1. Cr2NbVO8 (Imm2): r2SCAN+U energy of formation -2.52 eV/atom
2. SrAg4Sb2 (R-3m, #166): r²SCAN density 7.68 g/cm³, energy above competing phases 14 meV/atom, cohesive energy 2.99 eV/atom, states at Fermi level 0.12 per eV per atom
3. Tl3VO4 (Imm2): HSE06 theoretical least direct gap 3.41 eV
4. NaCdSb (Pnma): r²SCAN density 5.29 g/cm³, cohesive energy 2.01 eV/atom
5. TiWIrAl (F-43m): r²SCAN elastic Debye temperature 350.0 K
6. CaIn4I4Br2 (P4/mnc, #128): r2SCAN+rVV10 net moment 0.00 μB/atom
7. Hf2Zr2TiN5 (C2/m, #12): r²SCAN density of states within about 0.4 eV of the Fermi level 0.356 states/eV per atom
8. iron(II) pyroborate (P-1, #2): r2SCAN+rVV10 net moment 0.00 μB/atom
9. Cs5MnS3I (P1, #1): PBE density 3.25 g/cm³, energy above competing phases 91 meV/atom, cohesive energy 2.84 eV/atom
10. LiMgRhSn (F-43m): PBEsol elastic constant C44 75.44 GPa, Poisson's ratio (Hill average) 0.291, longitudinal speed of sound in a polycrystal 4.957 km/s, transverse speed of sound in a polycrystal 2.692 km/s, elastic Debye temperature 355.1 K
11. Cs2PbI2Br2 (I4/mmm): r2SCAN+rVV10 volume 46.5 Å³/atom
12. Sr4Fe4O11 (P4/mmm, #123): r2SCAN+U density 5.34 g/cm³, energy above competing phases 17 meV/atom
13. CuAu-ordered Ga2PAs, ε_biax = -1% in the (001) plane: LDA volume 20.9 Å³/atom
14. TiW3Al2C2 (P3m1, #156): PBEsol phonon-limited resistivity at 300 K 29.9 μΩ cm
15. CsCoO2 (I41/amd, #141): r2SCAN+U largest atomic moment 2.70 μB, magnetisation 0.00 T, lead of parallel spins over the best other order -381 meV per magnetic atom; vs measured: CsCoO2 (Cmce): ordered moment 2.628 μB (for Co, 300 K, neutron powder diffraction)
16. CsRbS (P4/nmm, #129): PBEsol change of the mean refractive index with pressure 25.11 10⁻³ per GPa, largest stress-optic coefficient 15.62 per TPa, largest acousto-optic figure of merit for longitudinal sound 16.91 10⁻¹⁵ s³/kg, largest Brillouin figure n⁷p²/ρv 166.7 10⁻⁹ m² s/kg